Computed values

HSE run on VWNbC3 in Imm2, No. 44 (remark: doubtful: it includes the strain energy of another functional's geometry) finished: E_f = -0.31 eV atom⁻¹
r²SCAN run on Zr5CuBi3 in P6_3/mcm, No. 193 finished: L* = 75, color coordinate a* = 1, colour coordinate b* = 5, CIELAB chroma = 5
r²SCAN run on YPd12Sn3 in P4/mmm, No. 123 finished: ⟨V_Bader⟩(Y) = 13.1 Å^3, ⟨V_Bader⟩(Pd) = 16.8 Å^3, ⟨V_Bader⟩(Sn) = 15.6 Å^3
HSE run on monoclinic Ga2O3, F at the O position (F_O) finished: net spin moment at charge +1 = 0 Bohr magnetons
r²SCAN run on Sc17Mo3ReO36 in P1, No. 1 finished: modulus of elasticity in shear = 80 GPa, elastic modulus = 211 GPa
r²SCAN run on Y2PtAl3 in R-3m, No. 166 finished: mean atoms-in-molecules (AIM) charge on Y = 1.49 e, mean atoms-in-molecules (AIM) charge on Pt = -3.03 e, mean atoms-in-molecules (AIM) charge on Al = 0.01 e
r2SCAN+SOC run on BaCaTe2 in R3m finished: valence-band spin splitting = 0.00 meV, CB spin splitting = 0.00 meV, coefficient α of the linear-in-k spin splitting in the conduction band = 0.11 eV Å
r²SCAN run on HoAuIn in P-62m, No. 189 finished: wavelength of the reflectance dip = 490 nm, reflectance at the dip = 45 %
r2SCAN+rVV10 run on Zr3AsTe3 in P3m1 finished: volumetric mass density = 6.72 g/cm³, energy relative to competing phases = 33 meV per atom, cohesive energy Ec = 5.20 eV atom⁻¹, DOS at the Fermi level = 0.69 per eV per atom
HSE run on Rb2Pd(NO2)2Cl2 in Cmce, No. 64 finished: calculated band gap = 3.21 eV
HSEsol run on chalcopyrite AgInS2 finished: high-frequency dielectric constant ε∞ = 6.05, frequency of the softest optical mode at the Brillouin-zone center = 38 cm⁻¹, highest zone-centre phonon wavenumber with the longitudinal-optical (LO) correction = 359 cm⁻¹
r2SCAN+U run on Na2Ni(AsO4)(CO3) in P2_1/m, No. 11 finished: me* (DOS) = 4.1 m_e, CB effective density of states at 300 K = 2.1e+20 per cm³, separation between the lowest conduction band and the next one of the same spin = 0.08 eV, energy separation to the opposite-spin conduction band minimum = 2.27 eV, mh = 2.2 m_e, mdh* = 3.7 m_e
r²SCAN run on Co0.5Ir0.5Al in Pm-3m, No. 221, configurationally random alloy finished: mean absolute spin magnetic moment within Co atomic spheres = 0.78 Bohr magnetons
r2SCAN+rVV10 run on Co2PtTe6 in P-31m, No. 162 finished: average volume per atom = 23.3 A^3/atom
r²SCAN run on Sr2Ni4ZnAs3 in P-4m2, No. 115 finished: E_f = -0.63 eV atom⁻¹
r2SCAN+rVV10 run on C12H20N2O6 in P-1, No. 2 finished: average volume per atom = 8.0 A^3/atom; vs measured: volume 8.61 Å³/atom (120 K, diffraction)
r2SCAN+U run on Y2CrO5 in Pnma, No. 62 finished: electron effective mass along c = 4.2 m_e, electron effective mass along b = 29 m_e
r²SCAN run on Na2PtH4 in I4/mmm, No. 139 finished: thermal pressure coefficient along the a axis at 300 K = 2.6 MPa/K, temperature derivative of thermal pressure in the b direction at 300 K = 2.6 MPa/K, c-axis thermal pressure coefficient at 300 K = 3.1 MPa/K
MACE-MPA-0 (machine-learned potential) run on HgCd4STe4 in R3m, +0.8% biaxial strain in the (0001) plane finished: average volume per atom = 35.1 A^3/atom
HSE06+SOC run on Ba2PdH4 in Pnma, electrons finished: maximum S²σ/τ at 300 K = 13 ×10¹⁰ W/(m K² s), maximum S²σ/τ at 600 K = 38 ×10¹⁰ W/(m K² s), maximum S²σ/τ at 900 K = 55 ×10¹⁰ W/(m K² s)
DD-RSH-CAM run on Cu2ScGaO4 in P-3m1, O vacancy, site 2d at 1/3 2/3 0.42 (remark: further charges may be stable) finished: trap level Et − Ev (2+/+) = 0.75 eV, trap depth Ec − Et (2+/+) = 2.51 eV, trap level Et − Ev (+/0) = 1.46 eV, trap depth Ec − Et (+/0) = 1.81 eV
GGA-PBEsol run on ScLa2Y in I-4m2, No. 119 finished: E_f = 0.07 eV atom⁻¹
r²SCAN run on FeIr4CuGa2 in P4/mmm, No. 123 finished: Fe 3d contribution to N(EF) in states per eV per Fe atom = 0.34, Ir 5d contribution to N(EF) in states per eV per Ir atom = 0.47, Cu 3d contribution to N(EF) in states per eV per Cu atom = 0.39, Ga 4s contribution to N(EF) in states per eV per Ga atom = 0.016, Ga 4p contribution to N(EF) in states per eV per Ga atom = 0.10
r2SCAN+rVV10 shifted to the HSE06 gap run on Ba4OS3 in Pmm2 finished: direct-transition absorption onset at α = 1 × 10⁴ cm⁻¹ = 3.27 eV, calculated absorption threshold measured from the band-gap energy = 0.18 eV, direct-transition absorption onset at α = 10 × 10⁴ cm⁻¹ = 3.69 eV, direct absorption coefficient at 589 nm = 0.00 per μm, ideal solar conversion efficiency of a 0.5 micron thick PV cell without phonon-assisted absorption = 2.6 %